DFT results

According to Eliashberg theory (on r2SCAN's linear response, with PBEsol's spin-orbit correction), CaIr4Y in P63mc has a γ (r2SCAN, with SOC correction if any) of 13.05 mJ/(mol K²), a r2SCAN superconducting critical temperature from the anisotropic Eliashberg equations with any spin–orbit coupling (SOC) correction applied of 0.0 K, a λep of 0.38, a r2SCAN-based isotropic Migdal–Eliashberg critical temperature corrected for spin-orbit interaction where applicable of 0.0 K, a λ⟨ω²⟩ (r2SCAN, with any SOC correction) of 97 meV² and an ω_log of 14.5 meV. According to HSE06, NaAgSbBr6 in P312 has a calculated band gap of 0.00 eV. At the r2SCAN+rVV10 with HSE06 band edges level, the SrBi2Ta2O9(100)/Si3Ge(110) [diamond structure (100)] interface shows a barrier height for holes going from SrBi2Ta2O9 to Si3Ge of -3.02 eV and a barrier height for electrons going from Si3Ge to SrBi2Ta2O9 of -0.11 eV. At the r2SCAN+DMFT at 600 K with a fixed double counting, paramagnetic level, Fe3Ga3Mn2 in Pmmm shows an energy gap from paramagnetic DMFT of 0.0 eV, a maximum DMFT instantaneous local moment √⟨m_z²⟩ of 3.06 Bohr magnetons and a max. long-lived local moment mz (DMFT, PM phase) of 2.63 Bohr magnetons. According to r2SCAN, LaScSi in I4/mmm has a shortest Sc–Si bond length of 2.90 Å and a shortest La–Si bond length of 3.23 Å. At the r2SCAN level, filled skutterudite CaFe4P12 shows an average net Bader charge per Ca atom of 1.42 e, an average net Bader charge per Fe atom of 0.32 e and an average net Bader charge per P atom of -0.22 e. According to PBEsol + spin-orbit coupling, TaW3 in P4/mmm has a superconducting transition temperature for μ* = 0.10 of 0.00 K and a superconducting transition temperature for μ* = 0.16 of 0.00 K. At the r2SCAN level, Heusler InMgNi2 shows a crystal density of 7.440 g cm⁻³, a ⟨dNN⟩ of 2.649 Å, a length of lattice vector a of 6.118 Å and an average Mg-site bond length (8 nearest neighbors) of 2.649 Å. In the lab, InMgNi2 (Fm-3m) shows a = 6.167 Å (Cu2MnAl type). According to r2SCAN, U3Co4Ge7 in I4/mmm has a density of states at the Fermi level of 0.72 per eV per atom. At the r2SCAN level, Ag2Al3Ga4 in C2/m shows a density of states at the Fermi level of 0.30 per eV per atom. At the r2SCAN level, MnRuIrGa in F-43m shows a d(log moment)/d(log volume) of 0.76 and a bulk modulus B of 232 GPa. At the r2SCAN level, Ca2GaZn2 in C2/m shows an optical dielectric constant (real part, 633 nm) of -7.4 and an Im(ε) at 633 nm of 16. According to HSE06, FrH2Na in P4/nmm has a length of lattice vector a of 4.560 Å, a lattice parameter c of 9.091 Å, a crystal density of 4.357 g cm⁻³, a ⟨dNN⟩ of 2.535 Å and a minimum interatomic distance of 2.275 Å. According to PET-OMat-S (machine-learned potential), HfPt8 in I4/mmm (remark: without LO-TO splitting) has an ω_max(Γ) of 161 cm⁻¹. According to r2SCAN + spin-orbit coupling, negative charge carriers (e⁻) in GaInSe2Te2Zn in C2 has a 600 K Seebeck coefficient when doped to 1e+18 carriers per cubic centimeter of -441 μV/K, a 600 K Seebeck coefficient when doped to 1e+19 carriers per cubic centimeter of -250 μV/K and a 600 K Seebeck coefficient when doped to 1e+20 carriers per cubic centimeter of -96 μV/K. According to r2SCAN, Al4Ir2LaRh in R-3m has a mean atomic volume of 17.4 Å3/atom. According to r2SCAN+rVV10 and r2SCAN, CuC4ONH7Cl in C2/m has a Froehlich coupling parameter of the electron polaron of 2.84, an electron polaron binding energy of 87 meV, a m*_pol (electron) of 6.3 m_0, a dimensionless Fröhlich hole–phonon coupling constant of 4.46, a hole polaron binding energy of 141 meV and an averaged LO-phonon energy ELO of 29 meV. According to r2SCAN+D3(BJ), CO2 in P42/mnm (pressurized to 4 GPa) has a mean atomic volume of 11.3 Å3/atom. In experiments on CO2 (Pa-3) at ambient pressure, the volume is 14.82 Å³/atom (150 K, diffraction). At the r2SCAN level, Ba4Cu5O14PdY2 in Pmmm shows a palladium site moment of 0.33 Bohr magnetons. According to HSE06, a Sn monovacancy in kesterite-type Cu2Se4SnZn (remark: further charges may be stable) has a zero-phonon line (ZPL) for hole capture at q = 0 of 0.58 eV, a relaxation energy for hole capture in charge state 0 of 0.27 eV, a ⟨ħω⟩ (h⁺ capture, initial q = 0) of 15 meV, a Huang–Rhys factor S (lower bound, hole capture, q = 0) of 18.4, a classical barrier ΔEb for non-radiative hole capture in the 0 charge state of 0.09 eV and an emission peak energy for radiative hole capture in charge state 0 of 0.31 eV. According to r2SCAN, MoRuTi6 in I4/mmm has a reflectivity for light of wavelength 450 nm of 53 %, a reflectivity for light of wavelength 550 nm of 56 %, a reflectivity for light of wavelength 633 nm of 56 % and a reflectivity for light of wavelength 650 nm of 55 %. According to r2SCAN+rVV10, Cs2MnSe4Ti in Fddd (temp. 300 K) has a grain-interior phonon thermal conductivity parallel to a at 100 nm grain size of 1.2 W m-1 K-1, a lattice contribution to the thermal conductivity along b within one grain of size 100 nm of 0.35 W m-1 K-1 and a lattice thermal conductivity κL of an individual 100 nm crystallite along the c axis of 0.23 W m-1 K-1. According to r2SCAN, Sm3ReO7 in Amm2 (at 300 K) has a ρc_v of 2.43 MJ/(m³ K). According to LAK, galena (PbS) has a P-wave velocity of 3.63 km s⁻¹, a transverse sound velocity of 2.06 km s⁻¹ and a Debye temperature (ΘD) of 220 K. Measurements on it find a longitudinal speed of sound of 3.45 km/s (300 K, ultrasonic pulse-echo), a transverse speed of sound of 1910 m/s (NaCl type) and a Debye temperature of 229 K (rock salt, 300 K). According to r2SCAN, La2Pt4Ge3P in P-4m2 has a La-5d N(EF) per eV per La atom of 0.75, a La-4f N(EF) per eV per La atom of 0.12, a Pt-5d N(EF) per eV per Pt atom of 0.38, a Ge-4s N(EF) per eV per Ge atom of 0.070, a Ge-4p N(EF) per eV per Ge atom of 0.45 and a P-3p N(EF) per eV per P atom of 0.29. At the r2SCAN+D4 level, Sb3Se2 in C2/m shows an area-normalized exfoliation energy of 26.2 meV/Å². At the LDA level, F6InNa2Tl in R3 shows a CBM effective mass of 0.81 m_0. According to r2SCAN, CoGaNiTi in F-43m has an unscreened plasma frequency of 3.08 eV, an rms band velocity at the Fermi level of 4.81 ×10⁵ m/s, a ρλ of 25.6 ×10⁻¹⁶ Ω m² and a degree of transport spin polarisation of 100 %. At the r2SCAN with HSE06 band edges level, an O self-interstitial in O12SeY6 in R-3 shows a zero-phonon line (ZPL) for hole capture at q = -2 of 2.02 eV. According to r2SCAN with HSE06 band edges, a Ta-on-Ag antisite in Ag2O11Ta4 in R-3c (remark: further charges may be stable) has a zero-phonon line (ZPL) for hole capture at q = +3 of 3.43 eV, a relaxation energy for hole capture in charge state +3 of 0.94 eV, a ⟨ħω⟩ (h⁺ capture, initial q = +3) of 69 meV, a Huang–Rhys factor S (lower bound, hole capture, q = +3) of 13.7, a classical barrier ΔEb for non-radiative hole capture in the +3 charge state of 1.64 eV and an emission peak energy for radiative hole capture in charge state +3 of 2.49 eV. According to r2SCAN, AmBrO in P4/nmm has a shear modulus of 22.4 GPa, a modulus of elasticity in tension of 53.8 GPa, a Poisson's ratio ν of 0.20, a crystal density of 8.56 g cm⁻³, a bulk modulus B of 15.8 GPa and a universal anisotropy factor AU of 5.5. According to r2SCAN, MgB12C2 in C2/c has a CBM effective mass of 0.43 m_0.